DFT results

[r2SCAN+rVV10] Fm-3m GeTe(100) on Fm-3m PbSe(100): work of separation W_sep = 0.604 J/m2, minimum distance across the interface d_min = 2.88 Å
[r2SCAN+rVV10] La4Sb2N2Se (C2/m), antimony-121 Mössbauer spectra: isomer shift at Sb nuclei (InSb standard) = 0.29 mm/s, eQV_zz(Sb) = -19.16 mm/s, Sb-site V_zz = 43.7 ×10²¹ V/m², antimony electric field gradient (EFG) asymmetry parameter = 0.02
[r2SCAN+rVV10 with HSE06 band edges] CuInS2(110) deposited on K2Se(110): barrier height for holes going from CuInS2 to K2Se = 1.10 eV, barrier height for electrons going from K2Se to CuInS2 = -0.676 eV
[r2SCAN with HSE06 band edges] Mg5ZnO6 (C2/m), Co on Mg's site, site 2a at 0 0 0 (remark: further charges may be stable): emission bandwidth at room temperature for hole capture by a center of charge -1 = 0.73 eV
[r2SCAN+rVV10] BiAl2S4(100) slab (P4/nnc): surface energy σ = 0.39 J/m2
[DFT (r2SCAN)] Hf3Pb2C2 (P-6m2): cell volume per atom = 18.5 A^3/atom
[AM05] VFeF6 (R-3): total magnetic moment per atom = 0.38 Bohr magnetons per atom
[r2SCAN+rVV10] Ca2SeS (P3m1), (11-20) surface: surface energy σ = 1.02 J/m2
[DFT (r2SCAN)] potassium fluorogermanate (K2GeF6) (P-3m1): Fröhlich polaron constant α of conduction electrons = 5.44, electron polaron binding energy = 215 meV, polaronic electron mass = 3.3 m_0, average longitudinal optical (LO) phonon energy = 37 meV
[hybrid DFT (HSE06)] SrNiGe3(100) slab (I4mm), 4.3 Å film: calculated energy band gap = 0.00 eV
[derived from HSE06 and from an estimate of the branch point (r2SCAN)] MgGa2GeO6 (P21/c): shifted CNL position E_CNL − E_C = -0.695 eV
[r2SCAN+rVV10] wurtzite GaN (P63mc): C33 = 405 GPa, C44 = 97.3 GPa, C66 = 114 GPa; vs expt.: C33 390 GPa (wurtzite, 298 K), C44 105 GPa (wurtzite, single crystal, bulk), C66 123 GPa (give or take 10)
[r2SCAN with HSE06 band edges] cubic magnesium phosphide, substitutional Si impurity at the P site (Si_P), site 8a at 0 0 0: ZPL energy for electron capture by the 0 charge state = 1.24 eV, d_FC (electron capture, initial charge state 0) = 0.37 eV, average phonon energy ⟨ħω⟩ for electron trapping at a defect of charge 0 = 38 meV, emission peak energy for radiative electron capture in charge state 0 = 0.87 eV
[r2SCAN+U] Y5Mo2O12 (Pmn21), at 600 K: phonon thermal conductivity along the a axis = 2.7 W/m·K, b-axis lattice thermal conductivity = 2.5 W/m·K, κ_L,c = 2.2 W/m·K
[r2SCAN+rVV10 with HSE06 band edges] R-3m As(0001) on P3221 SiO2(01-11) (remark: this method failed a lab check: a barrier's change between two metals on one substrate): barrier height Φ_Bn = 3.19 eV, barrier height Φ_Bp = 4.68 eV
[r2SCAN+rVV10] C10H10F4N3NbO (Cc): elastic modulus c44 = 10.7 GPa, elastic modulus c55 = 12.7 GPa, elastic modulus c66 = 5.3 GPa, elastic modulus c15 = -0.4 GPa, elastic modulus c25 = -1.5 GPa, elastic modulus c35 = 5.5 GPa